DFT results

r2SCAN gives CaSn [Cmcm] a formation energy from the elements of -0.75 eV atom⁻¹. When it is measured, the formation enthalpy is -38 kcal/mol (298 K).
r2SCAN gives KClO3 [Pnma] a formation energy from the elements of -0.81 eV atom⁻¹. In experiments on KClO3 (P21/m), the formation enthalpy is -397.7 kJ/mol (298.15 K, National Bureau of Standards evaluation of thermochemical measurements).
PBE gives MgTi2B2N2 [R-3m] a formation energy from the elements of -1.13 eV atom⁻¹.
PBEsol predicts that Ti2InC [P63/mmc] has a formation energy from the elements of -0.75 eV atom⁻¹.
r2SCAN+rVV10 gives Ca2BiVO6 [Cmc2_1] a formation energy from the elements of -2.75 eV atom⁻¹.
PBEsol gives Ta2O5 (tantalum pentoxide) [I4_1/amd] a formation energy from the elements of -2.89 eV atom⁻¹. In the lab, Ta2O5 (phase not stated) shows a formation enthalpy of -2090 kJ/mol (298 K).
r2SCAN+rVV10 predicts that RbSmSe2 [R-3m] has a formation energy from the elements of -2.03 eV atom⁻¹.
r2SCAN gives AgCd(NO2)3 [R3] a formation energy from the elements of -0.30 eV atom⁻¹.
r2SCAN gives CsGeBr2F [Cm] a formation energy from the elements of -1.68 eV atom⁻¹.
r2SCAN gives LiNi3O4 [Pm-3m] a formation energy from the elements of -1.29 eV atom⁻¹.
r2SCAN+rVV10 predicts that LiInSe2 (lithium indium diselenide) [Pna2_1] has a formation energy from the elements of -1.03 eV atom⁻¹.
r2SCAN gives UPtB4 [Cmmm] a formation energy from the elements of -0.40 eV atom⁻¹.